{"formula": "ZnCoHf", "sg": "Cmcm", "case": "+1.5% uniaxial strain along [100]", "xc": "rev-vdW-DF2", "density of states within about 0.2 eV of the Fermi energy [states/eV per atom]": 0.556, "elastic strain energy [meV/atom]": 1.533, "uniaxial stress σ (positive in tension) [GPa]": 2.265}
{"formula": "NiSO4", "sg": "P21/m", "xc": "r²SCAN+U+rVV10", "mean atoms-in-molecules (AIM) charge on Ni [e]": 1.41, "mean atoms-in-molecules (AIM) charge on S [e]": 4.02, "mean atoms-in-molecules (AIM) charge on O [e]": -1.36}
{"formula": "MgAl2Te4", "sg": "I-4", "case": "(101) surface", "xc": "r2SCAN", "surface energy γ [J/m^2]": 0.47}
{"formula": "Ga₂Ir₂La₃", "sg": "Pbcm", "xc": "r2SCAN", "D(E_F) with spin-orbit interaction [per eV per atom]": 0.54}
{"formula": "Hg₃Ta₂SO₄F₁₀", "sg": "Fdd2", "xc": "r²SCAN+rVV10", "calculated min. direct gap (incl. SOC) [eV]": 3.06}
{"formula": "AuPt₂MgO₆", "sg": "Cmmm", "xc": "r2SCAN", "interband contribution to ε_2 at 3 eV": 5.9, "interband contribution to ε_2 at 5 eV": 9.3}
{"formula": "strontiofluorite (SrF₂)", "xc": "r2SCAN", "elastic tensor component C11 [GPa]": 128, "elastic tensor component C12 [GPa]": 47.9, "elastic tensor component C44 [GPa]": 32.9, "expt.": "C11 = 124 GPa (cubic, single crystal, 298 K), C12 = 45 GPa, C44 = 32.91 GPa (fluorite, single crystal, 77 K, ultrasonic)"}
{"formula": "IrN2", "sg": "P21/c", "xc": "HSE06", "V/N [Å³/atom]": 9.0}
{"formula": "Zn₂Te₃O₈", "sg": "C2/c", "case": "point defect Te(Zn)", "xc": "r²SCAN with HSE06 band edges", "remark": "further charges may be stable", "charge-state transition level (2+/0) referenced to the VBM [eV]": 2.55, "charge-state transition level (2+/0) under the CBM [eV]": 2.21, "charge-state transition level (0/2−) referenced to the VBM [eV]": 2.85, "charge-state transition level (0/2−) under the CBM [eV]": 1.90}
{"formula": "cubic BaS (100) deposited on tetragonal ZnF₂ (110)", "xc": "r²SCAN+rVV10", "work of separation [J/m^2]": 0.530, "minimum atom–atom distance between film and substrate [angstrom]": 2.94, "dipole potential step across the interface [eV]": -0.943}
{"formula": "GaFeHf₂", "sg": "P4/mmm", "xc": "r2SCAN", "R(450 nm) [%]": 51, "R(550 nm) [%]": 54, "R(633 nm) [%]": 51, "R(650 nm) [%]": 51}
{"formula": "RhTe", "sg": "P63/mmc", "xc": "r2SCAN", "Δ_SC [meV]": 0.39, "superconducting gap spread [%]": 81, "λ_L [nm]": 44, "coherence length in the superconducting state [nm]": 220, "electronic specific heat coefficient γ including electron-phonon enhancement [mJ/(K² mol of formula units)]": 4.5, "DOS at E_F summed over both spin channels [per eV per atom]": 0.58}
{"formula": "Na2SrSnS4", "sg": "R3c", "xc": "r2SCAN", "valence-band hole effective mass within the ab plane [m₀]": 5.2, "hole effective mass along [001] [m₀]": 3.8}
{"formula": "ZnCdS₂", "sg": "I-42d", "xc": "r2SCAN", "vibrational free energy F_vib at T = 50 K [meV/atom]": 35, "vibrational free energy F_vib at T = 100 K [meV/atom]": 31, "vibrational free energy F_vib at T = 200 K [meV/atom]": 12, "vibrational free energy F_vib at T = 298 K [meV/atom]": -17, "vibrational free energy F_vib at T = 600 K [meV/atom]": -148, "vibrational free energy F_vib at T = 1000 K [meV/atom]": -381}
{"formula": "Co₂Ca₂SiC", "sg": "Immm", "xc": "r2SCAN", "average Bader volume per Ca atom [Å^3]": 13.9, "average Bader volume per Co atom [Å^3]": 18.2, "average Bader volume per Si atom [Å^3]": 22.4, "average Bader volume per C atom [Å^3]": 14.7}
{"formula": "Al₁₂Cu₇Mg₂", "sg": "P-6", "xc": "r2SCAN", "interband contribution to ε_2 at 3 eV": 16, "interband contribution to ε_2 at 5 eV": 4.6}
{"formula": "Ba3Fe2RuO9", "sg": "P63mc", "xc": "r²SCAN+U", "per-atom electron population of the occupied Ba(5p) states": 5.9, "barium 5p band centre (filled states only, Fermi level at zero) [eV]": -11.01, "per-atom electron population of the occupied Fe(3d) states": 5.7, "iron 3d band centre (filled states only, Fermi level at zero) [eV]": -5.57, "per-atom electron population of the occupied Ru(4d) states": 5.5, "ruthenium 4d band centre (filled states only, Fermi level at zero) [eV]": -4.74}
{"formula": "Zr2V4Ga3N3", "sg": "C2/c", "xc": "r2SCAN", "maximum ρλ over the transport axes [×10⁻¹⁶ Ω m²]": 86.9}
{"formula": "C₁₄H₁₁NO₂S", "sg": "P-1", "xc": "r²SCAN+rVV10", "E_above_hull [meV/atom]": 263, "cohesion energy [eV per atom]": 5.14, "mass per unit volume [g/cm3]": 1.51}
{"formula": "NiPtNb₂", "sg": "P4/mmm", "xc": "PET-OMat-S (machine-learned potential)", "E_form [eV per atom]": -0.40}
{"formula": "LiBa2Cu3Sb4", "sg": "P-4m2", "xc": "r2SCAN", "average Bader volume per Li atom [Å^3]": 3.7, "average Bader volume per Ba atom [Å^3]": 26.6, "average Bader volume per Cu atom [Å^3]": 17.2, "average Bader volume per Sb atom [Å^3]": 33.3}
{"formula": "TlGeS₂", "sg": "Pnma", "case": "point defect Hᵢ, in the growth that favours it most", "xc": "r²SCAN+rVV10 with HSE06 band edges", "formation energy at the VBM for charge state +1 [eV]": -0.25, "formation energy at the VBM for charge state -1 [eV]": 2.85}
{"formula": "alpha-AlLiH₄", "xc": "HSE06", "calculated band gap [eV]": 5.73}
{"formula": "ZnBa₂F₆", "sg": "Cmce", "case": "electrons", "xc": "r²SCAN with spin–orbit coupling", "S (900 K, doping 1e+18 cm⁻³) [μV K⁻¹]": -577, "S (900 K, doping 1e+19 cm⁻³) [μV K⁻¹]": -380, "S (900 K, doping 1e+20 cm⁻³) [μV K⁻¹]": -192, "S (900 K, doping 1e+21 cm⁻³) [μV K⁻¹]": -58}
{"formula": "w-AlN", "case": "Hf(Al)–Hf(Al)", "xc": "PBE0", "charge-state transition level (2+/1+) referenced to the VBM [eV]": 3.97, "charge-state transition level (1+/0) referenced to the VBM [eV]": 4.80, "acceptor ionization energy (0/1−) [eV]": 5.41, "charge-state transition level (1−/2−) referenced to the VBM [eV]": 5.92}
{"formula": "WHf₂Zr", "sg": "P4/mmm", "xc": "PBEsol", "orientationally averaged ρλ figure of merit [10⁻¹⁶ Ω m²]": 6.402, "basal-plane ρλ [10⁻¹⁶ Ω m²]": 5.224, "ρ × λ parallel to the c axis [10⁻¹⁶ Ω m²]": 11.66, "Poisson's ratio (Hill)": 0.331, "polycrystalline longitudinal elastic wave velocity v_l [km s⁻¹]": 3.814, "transverse elastic wave velocity in the polycrystal [km s⁻¹]": 1.916}
{"formula": "monoclinic YbO₂H", "xc": "r2SCAN", "elastic tensor component C44 [GPa]": 50.0, "elastic tensor component C55 [GPa]": 64.0, "elastic tensor component C66 [GPa]": 90.8, "elastic tensor component C15 [GPa]": 5.8, "elastic tensor component C25 [GPa]": 9.7, "elastic tensor component C35 [GPa]": -13.3}
{"formula": "Y2MgSe4", "sg": "Fd-3m", "case": "Fe on Mg's site", "xc": "r²SCAN+rVV10 with HSE06 band edges", "unpaired electron count at charge +1": 5, "unpaired electron count at charge 0": 4}
{"formula": "Ta₃LaO₉", "sg": "P2₁/m", "xc": "r2SCAN", "valence-band separation E_v1 − E_v2 [eV]": 0.00}
{"formula": "Cu₄Ti₃", "sg": "I4/mmm", "xc": "r2SCAN", "position of the reflectivity dip [nm]": 400, "R at the reflectance dip [%]": 44}
{"formula": "SmKO₂", "sg": "I4₁/amd", "xc": "HSE06", "remark": "4f levels left out", "calculated minimum direct band gap [eV]": 4.57}
{"formula": "Ti₃Sc₂Si₄ (100) surface", "sg": "P2₁/c", "xc": "r2SCAN", "electron work function [eV]": 4.79}